Calculated properties

[r2SCAN] SrRh2P2 [I4/mmm, tetragonal]: theoretical bandgap = 0.00 eV
[HSE06] K2LaBiTe4 [P2/m, monoclinic]: theoretical bandgap = 2.09 eV
[PBE] Zn3AlPS3 [R3m]: theoretical bandgap = 1.91 eV
[r2SCAN] NaLiTa2S4 [P-3m1, trigonal]: theoretical bandgap = 0.79 eV
[HSE06] RbTa(AsO4)2 [P-3m1, trigonal]: theoretical bandgap = 5.23 eV
[HSE06] CsRbSe [Pnma, orthorhombic]: theoretical bandgap = 2.95 eV
[HSE06] Rb2AuInI6 [P1, triclinic]: theoretical bandgap = 2.58 eV
[PBE] SnO2 [P4_2/mnm, tetragonal], constrained to the TiO2 lattice: theoretical bandgap = 2.60 eV [experiment: unstrained SnO2 (P42/mnm): band gap 3.6 eV (300 K, optical)]